Task: estimate the PBEsol with the coupling to phonons result for intermetallic Na₂Ra (P6₃/mmc).
Answer: electronic specific heat coefficient γ 5.02 mJ/(mol K²)

Q: What does r2SCAN+rVV10 give for RbSmSe2 (R-3m) (remark: 4f moments left out)?
A: The net magnetic moment μ is 0.00 Bohr magnetons per atom.

Q: What does revPBE give for Sb substituting for As (next to 3 Al and 1 Ga) in Ga4Al3BN4As4 (P3m1) (1 in 8)?
A: The DOS within ~0.4 eV of EF is 0.155 states/eV per atom.

Q: What does r²SCAN give for manganese molybdenum nitride (MnMoN) (I4₁md)?
A: The mean atomic volume is 11.6 Å³ per atom.

Task: estimate the GGA-PBEsol result for zinc-blende cadmium(II) telluride (at 1.5 GPa).
Answer: ν_VRH 0.373, longitudinal wave velocity of the polycrystalline aggregate 3.318 km/s, polycrystalline transverse sound velocity 1.493 km/s and Debye temperature ΘD from the average sound velocity 156.2 K
Experimentally, CdTe (F-43m) at ambient pressure has a Poisson's ratio of 0.4 and a Debye temperature of 158 K (from elastic constants, from measured elastic constants). Experimentally, CdTe (zincblende, F-43m) at ambient pressure has a longitudinal speed of sound of 3.4 km/s (300 K) and a transverse speed of sound of 1.7 km/s (300 K).

Q: What does GGA-PBEsol give for MgAgAs-type PtTiGe?
A: The low-frequency dielectric constant is 23.9.

Task: estimate the MACE-MPA-0+D3(BJ) (machine-learned potential) result for an ultrathin sheet of In₂SeS (R3m) (3 layers).
Answer: cleavage energy 0.26 J/m^2

Q: What does HSE give for sodium lithium titanium oxide (Na₃LiTi₂O₆) (P3₁12)?
A: The ΔHf is -2.58 eV per atom.

Q: What does GW (G0W0@HSE06) give for potassium platinum carbide (K₂PtC₂) (P3̄m1)?
A: The theoretical electronic band gap is 2.51 eV.

Task: estimate the PBE+D3(BJ) result for an ultrathin sheet of NbSTe (R3m) (1 layer).
Answer: cleavage energy 0.62 J/m^2

Q: What does GGA-PBEsol give for intermetallic TiAgRu₂ (I4̄m2)?
A: The minimum optical phonon frequency ω_min at the Γ point (imaginary modes negative) is 59.38 cm⁻¹.

Task: estimate the r²SCAN result for BaRhO3 (Pm-3m).
Answer: largest site-resolved magnetic moment 0.77 μ_B, saturation magnetisation μ_0M_s 0.26 T, magnitude of the spin polarisation of the Fermi-level density of states 77 % and FM stabilisation energy against the most favourable competing order 8 meV per magnetic atom

Task: estimate the GGA-PBEsol result for the (100) face of yttrium aluminum silicide (Y₂AlSi₂) (Immm) (8.1 Å film).
Answer: work function Φ 3.68 eV

Task: estimate the r²SCAN result for rubidium potassium niobium oxide (RbKNb₂O₆) (P4mm).
Answer: net magnetic moment μ 0.00 Bohr magnetons per atom

Q: What does GGA-PBEsol give for intermetallic NaSrAu₂ (Fm3̄m)?
A: The mean atomic volume is 24.1 Å³ per atom.

Q: What does DFT-LDA give for TaW3 (Pm-3m)?
A: The DOS within ~0.2 eV of EF is 1.374 states/eV per atom and the mean magnitude of the group velocity on the Fermi surface is 3.695 10⁵ m/s.